formula	space group	system	theory	result	measured
Hf6NiGa2	P-62m	-	PBEsol+DMFT	γ 23.256 mJ/(mol K²)	-
Cs3BiO3	P213	-	r2SCAN+rVV10	heat capacity Cv at 50 K 81.2 J/(mol K); heat capacity Cv at 100 K 118.3 J/(mol K); heat capacity Cv at 200 K 146.3 J/(mol K); heat capacity Cv at 298 K 158.9 J/(mol K); heat capacity Cv at 600 K 170.1 J/(mol K); heat capacity Cv at 1000 K 172.9 J/(mol K)	-
MgCoGaO4	P4_122, No. 91	-	r2SCAN+U	heat capacity Cv at 50 K 7.0 J/(mol K); heat capacity Cv at 100 K 31.5 J/(mol K); heat capacity Cv at 200 K 86.1 J/(mol K); heat capacity Cv at 298 K 121.1 J/(mol K); heat capacity Cv at 600 K 157.5 J/(mol K); heat capacity Cv at 1000 K 168.0 J/(mol K)	-
La2RuFeSi4	Amm2, No. 38	-	PBEsol+DMFT	γ 13.432 mJ/(mol K²)	-
Sr5As2P6	C2/m, No. 12	-	r2SCAN+rVV10	heat capacity Cv at 50 K 92 J/(mol K); heat capacity Cv at 100 K 191 J/(mol K); heat capacity Cv at 200 K 272 J/(mol K); heat capacity Cv at 298 K 298 J/(mol K); heat capacity Cv at 600 K 317 J/(mol K); heat capacity Cv at 1000 K 321 J/(mol K)	-
ZrCoBC(1 0 0)	P4/nmm, No. 129	5.0 Å film	PBEsol+DMFT	γ 10.112 mJ/(mol K²)	-
Ca4MgSi2N6	Fddd, No. 70	-	r²SCAN	heat capacity Cv at 50 K 29 J/(mol K); heat capacity Cv at 100 K 91 J/(mol K); heat capacity Cv at 200 K 183 J/(mol K); heat capacity Cv at 298 K 235 J/(mol K); heat capacity Cv at 600 K 294 J/(mol K); heat capacity Cv at 1000 K 312 J/(mol K)	-
VPtS2Se2	Pm	-	PBEsol+DMFT	γ 16.314 mJ/(mol K²)	-
NaInBr4	P212121	-	r2SCAN+rVV10	heat capacity Cv at 50 K 84.0 J/(mol K); heat capacity Cv at 100 K 120.0 J/(mol K); heat capacity Cv at 200 K 140.4 J/(mol K); heat capacity Cv at 298 K 145.2 J/(mol K); heat capacity Cv at 600 K 148.8 J/(mol K); heat capacity Cv at 1000 K 149.4 J/(mol K)	-
AgAl4Te7	Pmn2_1, No. 31	-	r2SCAN+rVV10	energy above the hull (EAH) 109 meV per atom; cohesive energy per atom 3.33 eV per atom; density of states at the Fermi energy 0.09 per eV per atom; bare electronic specific heat coefficient γ 2.5 mJ/(mol K²); density 4.38 g cm⁻³; formation energy per atom including spin-orbit coupling -0.347 eV per atom	-
Cs2Zn3S4	Ibam, No. 72	-	r2SCAN+rVV10	heat capacity Cv at 50 K 81.9 J/(mol K); heat capacity Cv at 100 K 144.0 J/(mol K); heat capacity Cv at 200 K 194.4 J/(mol K); heat capacity Cv at 298 K 209.7 J/(mol K); heat capacity Cv at 600 K 220.5 J/(mol K); heat capacity Cv at 1000 K 223.2 J/(mol K)	-
Ir2Ga2Si	P-3m1, No. 164	-	r²SCAN	energy above the hull (EAH) 100 meV per atom; cohesive energy per atom 5.41 eV per atom; density of states at the Fermi energy 0.38 per eV per atom; bare electronic specific heat coefficient γ 4.45 mJ/(mol K²); density 12.08 g cm⁻³; formation energy per atom including spin-orbit coupling -0.476 eV per atom	-
Cs2Rh3O6	C2/m	-	r²SCAN	energy above the hull (EAH) 78 meV per atom; cohesive energy per atom 4.27 eV per atom; density of states at the Fermi energy 0.27 per eV per atom; bare electronic specific heat coefficient γ 7.0 mJ/(mol K²); density 6.51 g cm⁻³	-
Sr3Ge3Si	C2/m, No. 12	-	r²SCAN	energy above the hull (EAH) 76 meV per atom; cohesive energy per atom 3.65 eV per atom; density of states at the Fermi energy 0.34 per eV per atom; bare electronic specific heat coefficient γ 5.67 mJ/(mol K²); density 4.54 g cm⁻³	-
Tl3Cu2CrF9	C2/m, No. 12	-	r2SCAN+U	energy above the hull (EAH) 31 meV per atom; density of states at the Fermi energy 0.08 per eV per atom; bare electronic specific heat coefficient γ 2.9 mJ/(mol K²); density 7.32 g cm⁻³; formation energy per atom including spin-orbit coupling -2.120 eV per atom	-
ThIrBi	F-43m, No. 216	-	r2SCAN+rVV10	energy above the hull (EAH) 0.0 meV per atom; cohesive energy per atom 6.34 eV per atom; density of states at the Fermi energy 0.008 per eV per atom; bare electronic specific heat coefficient γ 0.054 mJ/(mol K²); density 13.37 g cm⁻³; formation energy per atom including spin-orbit coupling -0.802 eV per atom	-
Ir2NiGe4	C2/m, No. 12	-	PBEsol+DMFT	γ 6.160 mJ/(mol K²)	-
La3Ni2IrZn3	P-62m, No. 189	-	r²SCAN	energy above the hull (EAH) 65 meV per atom; cohesive energy per atom 4.05 eV per atom; density of states at the Fermi energy 0.58 per eV per atom; bare electronic specific heat coefficient γ 12.42 mJ/(mol K²); density 8.41 g cm⁻³; formation energy per atom including spin-orbit coupling -0.425 eV per atom	-
ZrNi4Pt	F-43m, No. 216	-	a learned potential, harmonic, on a structure that the potential relaxed and DFT didn't	edge ratio ν_high/ν_low of the lowest-lying vibrational band gap predicted by an ML potential (1 for a gapless spectrum) 1.13; EZP (ML potential) 34.9 meV per atom; vibrational entropy at 298 K by a learned potential 184.2 J/(mol K)	-
Y2Cu2O5	Pna21	-	r²SCAN	phonon contribution to the entropy (T = 50 K) 11.7 J/(mol K); phonon contribution to the entropy (T = 100 K) 46.8 J/(mol K); phonon contribution to the entropy (T = 200 K) 124.2 J/(mol K); phonon contribution to the entropy (T = 298 K) 190.8 J/(mol K); phonon contribution to the entropy (T = 600 K) 330.3 J/(mol K); phonon contribution to the entropy (T = 1000 K) 441.0 J/(mol K)	standard entropy 196.5 J/(mol K) (powder, 298.15 K, adiabatic calorimetry)
Mg(ClO3)2·2H2O	P2_1/c, No. 14	-	r2SCAN+rVV10	heat capacity Cv at 50 K 45 J/(mol K); heat capacity Cv at 100 K 102 J/(mol K); heat capacity Cv at 200 K 177 J/(mol K); heat capacity Cv at 298 K 226 J/(mol K); heat capacity Cv at 600 K 294 J/(mol K); heat capacity Cv at 1000 K 326 J/(mol K)	-
Au3O4	P2_1/c, No. 14	-	r²SCAN	energy above the hull (EAH) 50 meV per atom; cohesive energy per atom 3.18 eV per atom; density of states at the Fermi energy 0.37 per eV per atom; bare electronic specific heat coefficient γ 6.09 mJ/(mol K²); density 11.11 g cm⁻³; formation energy per atom including spin-orbit coupling -0.113 eV per atom	-
Fe2HfSi2	Pbcm	(010) surface, 3.5 Å film	PBEsol+DMFT	γ 29.725 mJ/(mol K²)	-
Mg2WPt9	P4/mmm, No. 123	-	r²SCAN	energy above the hull (EAH) 0.0 meV per atom; cohesive energy per atom 5.74 eV per atom; density of states at the Fermi energy 0.60 per eV per atom; bare electronic specific heat coefficient γ 16.8 mJ/(mol K²); density 18.11 g cm⁻³; formation energy per atom including spin-orbit coupling -0.508 eV per atom	-
Ti2Mn	I4/mcm, No. 140	-	r²SCAN	energy above the hull (EAH) 105 meV per atom; cohesive energy per atom 4.18 eV per atom; density of states at the Fermi energy 0.87 per eV per atom; bare electronic specific heat coefficient γ 6.18 mJ/(mol K²); density 5.12 g cm⁻³	-
Mg2SnN	R-3m, No. 166	-	r²SCAN	energy above the hull (EAH) 57 meV per atom; cohesive energy per atom 3.44 eV per atom; density of states at the Fermi energy 0.24 per eV per atom; bare electronic specific heat coefficient γ 2.28 mJ/(mol K²); density 4.47 g cm⁻³; formation energy per atom including spin-orbit coupling -0.569 eV per atom	-
GaAlO3	R32	-	r²SCAN	equilibrium volume at room temperature 9.17 Å³/atom; density at room temperature 5.24 g cm⁻³; static-lattice bulk modulus 246 GPa; K(T = 0 K) 238 GPa; K(T = 300 K) 236 GPa; isobaric heat capacity at room temperature 87.5 J/(mol K)	-
VMoFe2(1 1 0)	P4/mmm, No. 123	5.8 Å film	PBEsol+DMFT	γ 24.644 mJ/(mol K²)	-
Ba2ZnAl4Si3	P-4m2, No. 115	-	r²SCAN	energy above the hull (EAH) 73 meV per atom; cohesive energy per atom 3.67 eV per atom; density of states at the Fermi energy 0.25 per eV per atom; bare electronic specific heat coefficient γ 5.9 mJ/(mol K²); density 4.05 g cm⁻³	-
NiCuAuIn	F-43m	-	r²SCAN	energy above the hull (EAH) 71 meV per atom; cohesive energy per atom 3.67 eV per atom; density of states at the Fermi energy 0.39 per eV per atom; bare electronic specific heat coefficient γ 3.68 mJ/(mol K²); density 12.2 g cm⁻³; formation energy per atom including spin-orbit coupling -0.084 eV per atom	-
Y3Ir2NiAl3	P-62m	(10-10) surface, 6.0 Å film	PBEsol+DMFT	γ 16.812 mJ/(mol K²)	-
La2RhPtGe4	Amm2, No. 38	-	r²SCAN	energy above the hull (EAH) 0.0 meV per atom; cohesive energy per atom 5.29 eV per atom; density of states at the Fermi energy 0.43 per eV per atom; bare electronic specific heat coefficient γ 8.16 mJ/(mol K²); density 8.60 g cm⁻³; formation energy per atom including spin-orbit coupling -0.971 eV per atom	-